DFT results

With DFT-r2SCAN, we obtain for HfNb14O33 in P-4m2 a magnetic moment per atom of 0.00 μB per atom. Calculations on Hf6CuZn5 in Immm with DFT-r2SCAN yield a reflectance at a wavelength of 450 nm of 54 %, a reflectance at a wavelength of 550 nm of 55 %, a reflectance at a wavelength of 633 nm of 54 % and a reflectance at a wavelength of 650 nm of 54 %. With DFT-r2SCAN, we obtain for MgRhCu2 in I-4m2 a computed electronic band gap of 0.00 eV. Calculations on Ca2PdPt3Ga4 in P-4m2 with DFT-r2SCAN yield a bare Drude plasma energy of 4.18 eV, a lowest of the three principal unscreened plasma energies of 3.53 eV, an energy of the lowest plasmon mode of 13.77 eV, a plasmonic quality factor −ε_1/ε_2 at 633 nm of 0.95, a fraction of incident sunlight absorbed by an opaque specimen of 31 % and a T_vis of a 10 nm film of 33 %. With DFT-r2SCAN, we obtain for Mn3B4 in Immm a mean atomic volume of 8.1 Å³/atom. As measured, it has a volume of 8.24 Å³/atom (diffraction). Calculations on Na2O(110) on Li2S(110), lattice match 3 with r2SCAN+rVV10 with HSE06 band edges yield a ΔE_v (Na2O relative to Li2S) of -1.26 eV and a ΔE_c (Na2O relative to Li2S) of -1.99 eV. Calculations on a vacant Al site in BeAl2SiN4 in I-42m with r2SCAN with HSE06 band edges yield a no. of unpaired electrons for defect charge -2 of 1 and a no. of unpaired electrons for defect charge -3 of 0.00. With DFT-r2SCAN, we obtain for half-Heusler ZrPdSn an ε_s of 22.3. Calculations on Sc8S5O7 in C2 with BEEF-vdW (remark: doubtful) yield a hole conductivity effective mass (directional harmonic mean) of 0.826 m_e. Calculations on LaY3Cu4 in P4/mmm with DFT-r2SCAN yield an average interband contribution to Im(ε) in the 800–2500 nm range of 29. With r2SCAN+rVV10, against HSE06's band edges, we obtain for Sn on Te's site in Ag2Ga2Te3S in C2 an acceptor CTL w.r.t. VBM of 0.95 eV and an ionization energy of the deepest defect level, measured from the nearer band edge of 0.49 eV. With DFT-HSE06, we obtain for PbSbF5 in Cc a computed minimum direct band gap of 5.847 eV. Calculations on a substitutional As dopant in 4H-Ge in P6_3/mmc (4f (1/3, 2/3, z) with z = 0.16) with r2SCAN with HSE06 band edges yield a trap level E_t − E_v (+/0) of 0.56 eV and a trap depth E_c − E_t (+/0) of 0.01 eV. Experiment gives Ge (Fd-3m) a defect level below the conduction band of 0.013 eV (for As, donor, substitutional). Experiment gives Ge (diamond, Fd-3m) a defect level below the conduction band of 0.013 eV (for As, donor). Calculations on Hf9Ti2Sn5O32 in P2 with DFT-r2SCAN (remark: without LO-TO splitting) yield a top zone-centre optical mode of 779 cm⁻¹. With DFT-r2SCAN, we obtain for the (10-11) surface of Y2Rh3Pt in R-3m (ending in Rh over Y and, on the other side, ending in Y over Rh2Pt) an average surface energy of the two slab faces of 1.94 J m⁻² and a mean direction-averaged surface stress (tensile positive) of 2.9 N/m. Calculations on Sr2Hf7O16 in R-3 with DFT-r2SCAN yield a shear modulus of elasticity of 98.0 GPa, an E-modulus of 252 GPa, a Poisson ratio of 0.29, a density of 8.92 g/cm^3, an incompressibility K of 197 GPa and a universal elastic anisotropy (A_U) of 0.16.